Calculated properties

formula, space group, case, method, remark, result, observed
PdNiPt₈La₂, P6/mmm, -2% biaxial strain in the (10-10) plane, hybrid DFT (HSE06), -, electronic density of states near the Fermi level (within about 0.4 eV) 0.529 states/eV per atom, -
Mn₂CrC, Cmcm, "neutral carbon vacancy defect (Vac_C), 24-atom cell", revTPSS, -, electronic density of states near the Fermi level (within about 0.4 eV) 0.978 states/eV per atom, -
Ag₂Zr₈InMg, I4/mmm, on the lattice of MgInZr8Cu2, optB88-vdW, -, electronic density of states near the Fermi level (within about 0.4 eV) 0.872 states/eV per atom, -
Heusler SnCo₂Ti, -, -, DFT (LDA), -, electronic density of states near the Fermi level (within about 0.4 eV) 0.789 states/eV per atom; spin polarization near the Fermi level -13.20 %; maximum atom-resolved spin moment 0.772 Bohr magnetons, "ordered moment 1.03 μB (for Co, Moment per Co)"
VReAs, P4/nmm, -, HSEsol, -, electronic density of states near the Fermi level (within about 0.4 eV) 0.447 states/eV per atom, -
Fe5Ni7, C2/m, -, TM, -, electronic density of states near the Fermi level (within about 0.4 eV) 0.859 states/eV per atom; spin polarization near the Fermi level -54.53 %; maximum atom-resolved spin moment 2.678 Bohr magnetons, -
Mg2Rh5AlB2, P4/mbm, "Ni substituting for Rh (4-fold site), 10% Ni", hybrid DFT (HSE06), -, electronic density of states near the Fermi level (within about 0.4 eV) 0.201 states/eV per atom, -
NbZr2Zn3, P4/mmm, -, DFT (r2SCAN), -, electronic density of states near the Fermi level (within about 0.4 eV) 0.622 states/eV per atom; highest Γ-point phonon frequency of the simulation cell 235.9 cm-1, -
In₂ZnMg₆, P-62m, "substitutional copper impurity at the magnesium site (Cu_Mg) (12-fold site), 1 in 18", DFT-PBEsol, -, electronic density of states near the Fermi level (within about 0.4 eV) 0.392 states/eV per atom, -
CoTa, Cmcm, -, SOGGA, -, electronic density of states near the Fermi level (within about 0.4 eV) 1.138 states/eV per atom, -
Ag₃Pb₂BaO₆, C2/m, -, optB88-vdW, -, electronic density of states near the Fermi level (within about 0.4 eV) 0.295 states/eV per atom, -
PdGa₅Nb₂, C222, -, r2SCAN+SOC, -, "electronic density of states near the Fermi level (within about 0.4 eV) 0.478 states/eV per atom; E_mix (ref. NbPd₃ and NbGa₃, both I4/mmm) 15.58 meV atom⁻¹", -
HfNiAuAl, P-3m1, -, DFT (r2SCAN), -, electronic density of states near the Fermi level (within about 0.4 eV) 0.418 states/eV per atom, -
CuAgPS₄, I-4, "neutral sulfur on the silver site (S_Ag), 35-atom cell", r2SCAN+D4, -, electronic density of states near the Fermi level (within about 0.4 eV) 0.509 states/eV per atom, -
SrPdAuGe2, F222, -, DFT-PBEsol, -, electronic density of states near the Fermi level (within about 0.4 eV) 0.449 states/eV per atom; highest Γ-point phonon frequency of the simulation cell 213.0 cm-1, -
Al, I4/mmm, "ruthenium on a lattice site (Ru_Al), 3.12% Ru", hybrid DFT (HSE06), -, electronic density of states near the Fermi level (within about 0.4 eV) 0.331 states/eV per atom, -
Hf2Pd2Ni2ZnGa, P-4m2, 2 + 2 superlattice, OFR2, -, electronic density of states near the Fermi level (within about 0.4 eV) 0.589 states/eV per atom, -
Ga9In3N2, P-3m1, -, hybrid DFT (HSE06), -, electronic density of states near the Fermi level (within about 0.4 eV) 0.336 states/eV per atom, -
ordered MoReS₁.₅Te₂.₅, P3m1, -, hybrid DFT (HSE06), -, electronic density of states near the Fermi level (within about 0.4 eV) 0.210 states/eV per atom; spin polarization near the Fermi level 48.24 %; maximum atom-resolved spin moment 0.814 Bohr magnetons, -
Al₃CuTi₂, P-6m2, -, DFT (LDA), -, electronic density of states near the Fermi level (within about 0.4 eV) 0.524 states/eV per atom, -
Nb₅Si₃, Fmmm, -, mBEEF, -, electronic density of states near the Fermi level (within about 0.4 eV) 0.394 states/eV per atom, -
Cd2HgMg2S4Se, Imm2, -, DFT (r2SCAN), -, electronic density of states near the Fermi level (within about 0.4 eV) 0.115 states/eV per atom, -
NiCo₄InSe₈, F-43m, -, DFT (LDA), -, electronic density of states near the Fermi level (within about 0.4 eV) 0.583 states/eV per atom, -
Al₅RhCa, P4/mmm, "substitutional lead impurity at the aluminum site (Pb_Al) (12-fold site), 1 in 20", DFT-PBEsol, -, electronic density of states near the Fermi level (within about 0.4 eV) 0.327 states/eV per atom, -
AgPdY₂, Fm-3m, -, DFT-PBEsol, -, electronic density of states near the Fermi level (within about 0.4 eV) 0.720 states/eV per atom; Voigt–Reuss–Hill shear modulus 30.42 GPa; VRH Young's modulus 81.84 GPa; elastic stiffness constant C11 123.9 GPa; elastic stiffness constant C12 70.20 GPa; elastic stiffness constant C44 33.08 GPa, -
In₃PtLaMg, Pmma, -1.5% biaxial strain in the (001) plane, rMS-RPBEl, -, electronic density of states near the Fermi level (within about 0.4 eV) 0.349 states/eV per atom, -
SnZnTe₂, P-3m1, 3 + 3 superlattice, DFT-PBEsol, -, electronic density of states near the Fermi level (within about 0.4 eV) 0.257 states/eV per atom, -
Ga₆IrBa, P4/mmm, "neutral gallium vacancy defect (Vac_Ga) (next to 5 Ga), 32-atom cell", r2SCAN+SOC, -, electronic density of states near the Fermi level (within about 0.4 eV) 0.426 states/eV per atom, -
ordered Ta₀.₅Nb₀.₅CuAl, Amm2, -, vdW-DF3-opt1, "doubtful: the average over energy may be far from the value at the Fermi level itself, and can even change the other way", electronic density of states near the Fermi level (within about 0.4 eV) 0.729 states/eV per atom, -
Cu₈Rh, I4/mmm, "substitutional platinum impurity at the copper site (Pt_Cu) (next to 10 Cu and 2 Rh), 1 in 24", hybrid DFT (HSE06), -, electronic density of states near the Fermi level (within about 0.4 eV) 0.313 states/eV per atom, -
Mn₂La₃O₇, I4/mmm, -, mBEEF, -, electronic density of states near the Fermi level (within about 0.4 eV) 0.374 states/eV per atom; spin polarization near the Fermi level 30.28 %, -
SnGe₁₁, Cm, "substitutional antimony impurity at the tin site (Sb_Sn), 1 in 4", optB88-vdW, -, electronic density of states near the Fermi level (within about 0.4 eV) 0.137 states/eV per atom, -